Calculated properties

r2SCAN+rVV10 gives PdCu3(110) (Pm-3m) on ScGe2(010) (Cmcm) a work of separation of 3.31 J/m², a shortest distance across of 2.48 Å and a contact potential of 1.65 eV. r²SCAN gives Tl3InF6 (Fm-3m) (remark: has imaginary modes) an electronic permittivity of 3.08, a refractive index of 1.76, a birefringence of 0.000, a reflectance below the gap of 0.075, an electronic polarisability of 19.7 Å³ per formula unit and a highest polar longitudinal frequency of 491 cm-1. As measured, Tl3InF6 (Fm-3m) has a refractive index of 1.746 (cubic, single crystal, at 589 nm). PET-OMat-S (machine-learned potential) gives rubidium cadmium phosphide (RbCdP) (P63/mmc) a volume of 31.2 Å³/atom. r2SCAN+rVV10 with HSE06 band edges gives a TbZn(110) (Pm-3m)/Y3TaO7(010) (C2221) Schottky contact, fit 3 (remark: this method failed a lab check: a barrier's change between two metals on one substrate; 4f levels left out) an electron barrier of 0.688 eV and a hole barrier of 4.38 eV. r2SCAN with spin–orbit coupling gives CB electrons in Li(H2SeO3)(HSeO3) (Pc) a Seebeck coefficient at 300 K (doping 1e+18 per cm³) of -624 μV/K, a Seebeck coefficient at 300 K (doping 1e+19 per cm³) of -426 μV/K, a Seebeck coefficient at 300 K (doping 1e+20 per cm³) of -234 μV/K and a Seebeck coefficient at 300 K (doping 1e+21 per cm³) of -80 μV/K. r2SCAN+rVV10 predicts that Y8AsP3Te3 (R-3m) has an electrons per atom (filled shells, Y 4d) of 2.1, an electrons per atom (filled shells, As 4s) of 1.5, a band centre from the Fermi level (filled shells, As 4s) of -11.18 eV, an electrons per atom (filled shells, As 4p) of 3.9, a band centre from the Fermi level (filled shells, As 4p) of -3.06 eV and an electrons per atom (filled shells, P 3p) of 3.9. HSE06 gives β-BiTaO4 a calculated band gap of 4.20 eV. As measured, it has a band gap of 2.77 eV (powder, UV-visible diffuse reflectance). r2SCAN with HSE06 band edges gives H_i in Mg2(SeO3)F2 (Pnma) (defect formation energy minimized over growth conditions) a formation energy with Fermi level at valence band top (charge +1) of -1.46 eV, a formation energy with Fermi level at valence band top (charge 0) of 1.70 eV and a formation energy with Fermi level at valence band top (charge -1) of 5.69 eV. r2SCAN+U gives NaMnZr2F11 (C2/m) an electron density of states mass of 16 m_e, an effective density of conduction states at 300 K of 1.5e+21 per cm³, a distance to the next conduction band of its spin of 0.00 eV, a hole density of states mass of 28 m_e, an effective density of valence states at 300 K of 3.6e+21 per cm³ and a distance to the next valence band of its spin of 0.02 eV. r²SCAN gives strontium silver titanium fluoride (SrAg2TiF8) (P2/m) a field gradient Vzz (Ag) of 10.5 ×10²¹ V/m², a field gradient's asymmetry (Ag) of 0.00, a field gradient Vzz (Sr) of -8.12 ×10²¹ V/m², a field gradient's asymmetry (Sr) of 0.67, a quadrupole coupling size (Sr) of 59.9 MHz and a highest NQR line (Sr) of 9.61 MHz. r2SCAN+rVV10 with HSE06 band edges gives the CuBSe2(110) (I-42d)/RuSe2(100) (Pa-3) heterointerface a valence offset (film less substrate) of 0.509 eV and a conduction offset (film less substrate) of 1.63 eV. HSE06 gives NaSnSb (P63mc) a calculated band gap of 0.13 eV. r²SCAN predicts that calcium niobium sulfide (CaNb2S6) (P-1) has a volume of 23.8 Å³/atom. r2SCAN+U predicts that BaCoCm2O5 (Immm) has a quadrupole coupling size (Co) of 121 MHz and a highest NQR line (Co) of 25.6 MHz. BLYP gives yttrium aluminum fluoride (YAlF6) (Fm-3m) ((001) plane strained biaxially by +3%) (remark: without LO-TO splitting) a highest zone-center phonon of 586 cm-1. r2SCAN with spin–orbit coupling predicts that free holes in scandium gallium oxide (ScGaO3) (P63cm) has a Seebeck coefficient at 600 K (doping 1e+18 per cm³) of 836 μV/K, a Seebeck coefficient at 600 K (doping 1e+19 per cm³) of 637 μV/K, a Seebeck coefficient at 600 K (doping 1e+20 per cm³) of 439 μV/K and a Seebeck coefficient at 600 K (doping 1e+21 per cm³) of 241 μV/K.